Computed values

Cu2O2(SeO4) in C2/c was studied in r2SCAN+rVV10, where its formation energy equals -0.47 eV/atom.

Within r2SCAN+D3(BJ), BiP3S2Te4 in R3m is found to have a lowest optical phonon at the zone centre (negative if imaginary) of -194.5 cm⁻¹.

Within r²SCAN, Li2PaCoH8 in P2/m is found to have a states at Fermi level with spin-orbit coupling of 0.24 per eV per atom.

Within GGA-PBEsol, a neutral vacant magnesium site (Va_Mg) (8-fold site) in ordered Mg0.8Zn0.2Cu in No. 123 (40-atom cell, from the pure elements) is found to have a formation energy of 1.59 eV.

In the lab, KBr (Fm-3m) shows a C44 of 5.05 GPa (single crystal, 293 K, ultrasonic). rock-salt potassium bromide was studied in vdW-DF-cx, where its elastic constant C33 equals 36.5 GPa, its elastic constant C44 equals 4.7 GPa and its elastic constant C66 equals 4.7 GPa.

Within r²SCAN, FeCoPdPt in No. 119 is found to have a states at Fermi level with spin-orbit coupling of 0.46 per eV per atom.

Tl2LaPrS4 in No. 10 was studied in r2SCAN+rVV10, where its mean electron effective mass equals 1.20 m_e.

Within r2SCAN+U, Cu2CrTi3(PO4)6 in No. 1 is found to have a mean Bader charge (Cu) of 1.11 e, a mean Bader charge (Cr) of 2.03 e, a mean Bader charge (Ti) of 2.50 e, a mean Bader charge (P) of 3.91 e and a mean Bader charge (O) of -1.47 e.

Within r²SCAN, RbK2PtO2 in No. 58 is found to have a bulk over shear modulus of 1.95, a longitudinal sound speed of 3.07 km/s, a transverse sound speed of 1.70 km/s, a mean sound speed of 1.89 km/s, a Debye temperature of 197 K and a minimum lattice thermal conductivity of 0.44 W/(m K).

Within HSE, the (010) facet of Mg3LaY2Ir3 in No. 38 (6.3 Å film) (remark: doubtful: it includes the strain energy of another functional's geometry) is found to have a surface energy of 1.31 J/m2.

Within HISS, the (010) facet of TiCoNi2Al2 in No. 65 (18.6 Å film) (remark: doubtful: it includes the strain energy of another functional's geometry) is found to have a surface energy of 1.51 J/m2.

Within r2SCAN+rVV10, CeHICl in P63mc is found to have an energy above hull of 3 meV/atom, a cohesive energy of 4.11 eV/atom, a density of 4.96 g/cm³ and a formation energy with spin-orbit coupling of -1.737 eV/atom.

Pd(111) on a rock salt-structured CaO(110) substrate was studied in r2SCAN+rVV10 with HSE06 band edges, where its electron barrier equals 2.73 eV.

Within r2SCAN+U, BaTi8O16 in No. 15 is found to have a volume of 12.3 Å³/atom.

Within r²SCAN, a neutral Cu-on-Ag antisite (site 4 of 4) in Ag8Cu in P-3m1 (36-atom cell) is found to have a density of states within about 0.4 eV of the Fermi level of 0.255 states/eV per atom.

Ba4GaBi8 in Pmm2 was studied in r2SCAN+rVV10, where its volume equals 35.6 Å³/atom.

LaYO3 in C2/m was studied in PET-MAD-S 1.6 (machine-learned potential), where its volume equals 15.0 Å³/atom.

Within r²SCAN, Na3Np2TiS6 in No. 12 is found to have a theoretical band gap of 0.07 eV.

KNaCu2Se2 in No. 164 was studied in HSE, where its lattice constant a equals 7.221 Å, its lattice constant b equals 4.170 Å, its lattice constant c equals 8.924 Å, its density equals 4.290 g/cm³, its mean distance to the nearest neighbour equals 2.694 Å and its mean distance from Na to its 12 nearest neighbours equals 3.137 Å.

Within r2SCAN+rVV10 shifted to the HSE06 gap, KAgPuBr6 in No. 163 is found to have a theoretical onset above band gap of 0.07 eV, an onset of direct absorption at 10 per μm of 1.81 eV, a direct absorption at 589 nm of 0.023 per μm and an efficiency of an ideal solar cell 0.5 μm thick by direct absorption of 24.8 %.

Within r2SCAN+rVV10, the zinc-blende AgI(110)/tetragonal CuInSe2(110) interface is found to have a work of separation of 0.342 J/m², a shortest distance across of 2.59 Å and an interface dipole of 0.262 eV.

Na3Ho2BiO6 in C2/m was studied in r²SCAN, where its hole mass (at 6° from the normal to the bc plane) equals 2.5 m_e, its hole mass (along b) equals 3.0 m_e and its hole mass (at 6° from c) equals 8.9 m_e.

Within r²SCAN, BaPtSi3 in No. 107 is found to have a phonon-limited resistivity at 300 K of 26.0 μΩ cm.

Within r²SCAN, ScCu2Si2 in I4/mmm is found to have an interband ε2 (0.5 eV) of 52, an interband ε2 (0.75 eV) of 30, an interband ε2 (1 eV) of 18, an interband ε2 (1.25 eV) of 21, an interband ε2 (1.5 eV) of 21 and an interband ε2 (2 eV) of 21.

BiOF in R-3m was studied in r²SCAN, where its electron mass (in the ab plane) equals 0.53 m_e and its electron mass (along c) equals 0.62 m_e.

Within r2SCAN+rVV10, Sc2SiTe5 in P21/c (no spin) is found to have a volume of 31.3 Å³/atom.

Within r²SCAN, Sr2AlSn2 in Ibam is found to have an elastic constant (C44) of 11.2 GPa, an elastic constant (C55) of 17.6 GPa and an elastic constant (C66) of 12.6 GPa.

Within r²SCAN, La3Au4Zn7 in C2/m is found to have an elastic constant (C44) of 34.9 GPa, an elastic constant (C55) of 20.9 GPa, an elastic constant (C66) of 24.7 GPa, an elastic constant (C15) of -5.2 GPa, an elastic constant (C25) of -6.4 GPa and an elastic constant (C35) of 1.4 GPa.

Y4InSn3 in No. 25 was studied in r²SCAN, where its electrons per atom (filled shells, Sn 5s) equals 1.3, its band centre from the Fermi level (filled shells, Sn 5s) equals -7.66 eV, its electrons per atom (filled shells, Sn 5p) equals 3.0 and its band centre from the Fermi level (filled shells, Sn 5p) equals -2.44 eV.

Li7W5O16 in No. 1 was studied in r2SCAN+U, where its mean Bader charge (Li) equals 0.90 e, its mean Bader charge (W) equals 2.80 e and its mean Bader charge (O) equals -1.27 e.

The (312) surface of HfCuSb2 in I-42d was studied in r2SCAN+rVV10 (remark: perhaps lowered by a distortion), where its surface energy equals 0.15 J/m2.

Measurements on Sr3Ti2O7 (I4/mmm) find an electronic permittivity of 4.7 (powder, infrared reflectivity fit). Ruddlesden–Popper Sr3Ti2O7 was studied in HSE06 with independent particles, where its Abbe number on HSE06's bands equals 23.7, its electronic permittivity by independent particles on HSE06's bands equals 4.25 and its absorption coefficient at 193 nm on HSE06's bands equals 69.71 per μm.